Ti4C3Bi (P63/mmc) was studied in DFT (r2SCAN), where its volume equals 12.9 Å³/atom.

Sc5TiGa6 (C2/m) was studied in DFT (r2SCAN), where its volume equals 18.1 Å³/atom.

Within DFT (r2SCAN), AlAuO6Ti2 (P4/mmm, no. 123) (P = 3 GPa) is found to have a volume of 10.8 Å³/atom.

Within r2SCAN+rVV10, BiMnRhSe4 (Pnma, no. 62) is found to have a volume of 22.0 Å³/atom.

Y4GaPTe2 (P2/m) was studied in r2SCAN+rVV10, where its volume equals 26.6 Å³/atom.

Within r2SCAN+rVV10, AuBi4Gd2 (P-4m2, no. 115) is found to have a volume of 28.7 Å³/atom.

Within DFT (r2SCAN), Na2O (P63/mmc, no. 194) is found to have a volume of 22.1 Å³/atom. In experiments on Na2O (Fm-3m), the volume is 14.25 Å³/atom (diffraction).

Within DFT (PBEsol), ZrTaN (P4/nmm) is found to have a volume of 14.2 Å³/atom.

Within DFT (r2SCAN), Au6In2Si (R-3m) is found to have a volume of 19.4 Å³/atom.

GaHgITe (P3m1, no. 156) was studied in PET-MAD-S 1.6+D3(BJ) (machine-learned potential), where its volume equals 33.0 Å³/atom.

Within DFT (r2SCAN), MgNSc2 (Cmcm, no. 63) is found to have a volume of 17.4 Å³/atom.

Within DFT (PBEsol), Ce2O2S (P-3m1) (+1% biaxial strain in the (0001) plane) is found to have a volume of 17.9 Å³/atom.

MoPt2-type Pt2V was studied in PET-OMAD-S (machine-learned potential), where its volume equals 14.2 Å³/atom. In the lab, it shows a volume of 14.39 Å³/atom (diffraction).

Within SG4, In2Nb3Zn (P4/mmm, no. 123) is found to have a volume of 17.8 Å³/atom.

Within DFT (r2SCAN), Al16Pt3Sc4 (P4/mmm, no. 123) is found to have a volume of 17.3 Å³/atom.

Within DFT (r2SCAN), BiPd15Sn4 (P4/mmm, no. 123) is found to have a volume of 16.3 Å³/atom.